DFT results

| compound | space group | system | method | result | experiment |
|---|---|---|---|---|---|
| diamond (C) | - | -1% biaxial strain in the (001) plane | DFT (PBEsol) | lowest zone-center optical phonon frequency (negative if imaginary) 1324 cm⁻¹; average high-frequency dielectric constant 5.849; κl,avg (300 K) 2564 W/mK; lattice thermal conductivity κ⊥ (normal to c) at room temperature 2550 W/mK; lattice contribution to the c-axis thermal conductivity at room temperature 2592 W/mK; lattice thermal conductivity (κxx + κyy + κzz)/3 at room temperature with one isotope per element 3507 W/mK | unstrained C (Fd-3m): thermal conductivity = 2200 W/(m K) (300 K); unstrained C (diamond, Fd-3m): electronic permittivity = 5.85 (square of refractive index), thermal conductivity = 2000 W/(m K), thermal conductivity = 2000 W/(m K) (293 K) |
| orthorhombic CdCl₂ | Pnnm, No. 58 | - | HSE06 hybrid DFT | calculated minimum direct band gap 4.27 eV | CdCl2 (R-3m): band gap = 6.4 eV (single crystal, near-normal-incidence reflectance) |
| monoclinic ZnMg₅S₆ | C2/m, No. 12 | -1% uniaxial strain along [100] | WC | strain energy Es 0.709 meV per atom; uniaxial stress (tension positive) -1.306 GPa | - |
| orthorhombic SnBa₄Te₅ | Imm2, No. 44 | - | r2SCAN meta-GGA | calculated minimum direct band gap 1.30 eV | - |